Q: What does MACE-MPA-0 (machine-learned potential) give for Hf₃CuZn₂ (space group P4/mmm)?
A: The ΔHf is -0.16 eV/atom.

Measurements on Tl2Te3 (C2/c) find a formation enthalpy of -90.2 kJ/mol (at 298 K, by electromotive force measurements).
Task: estimate the r2SCAN+D3 result for Tl₂Te₃ (space group Cc) (remark: D3 may have made this false).
Answer: ΔHf -0.19 eV/atom

Task: estimate the r2SCAN+rVV10 result for AgC2Sb (space group P-1).
Answer: ΔHf 0.04 eV/atom

Task: estimate the r2SCAN result for Cu₃Ga (space group Fm3̄m).
Answer: ΔHf -0.09 eV/atom

In experiments on Sc5Ga3 (P63/mcm), the formation enthalpy is -475 kJ/mol (by high-temperature direct synthesis calorimetry).
Task: estimate the r2SCAN result for Sc₅Ga₃ (space group P6₃/mcm).
Answer: ΔHf -0.59 eV/atom

Q: What does MS2 give for Ni₂GaSi (space group P4/mmm) (remark: doubtful: it includes the strain energy of another functional's geometry)?
A: The ΔHf is -0.33 eV/atom.

Task: estimate the r2SCAN+rVV10 result for Rb₂AgIrCl₆ (space group Fm3̄m).
Answer: ΔHf -1.39 eV/atom

Task: estimate the revTPSS result for SrRu₂O₆ (space group P3̄1m).
Answer: ΔHf -1.39 eV/atom